Computed values

C₁₈H₁₂ (C2/c) by SCAN+rVV10 -> calculated direct band gap 2.711 eV; vs lab value: optical gap 3.3 eV (20 K, transmission EELS)
Sr2HfS4 (Pbam), -1% uniaxial strain along [010] by DFT-PBEsol -> calculated direct band gap 1.259 eV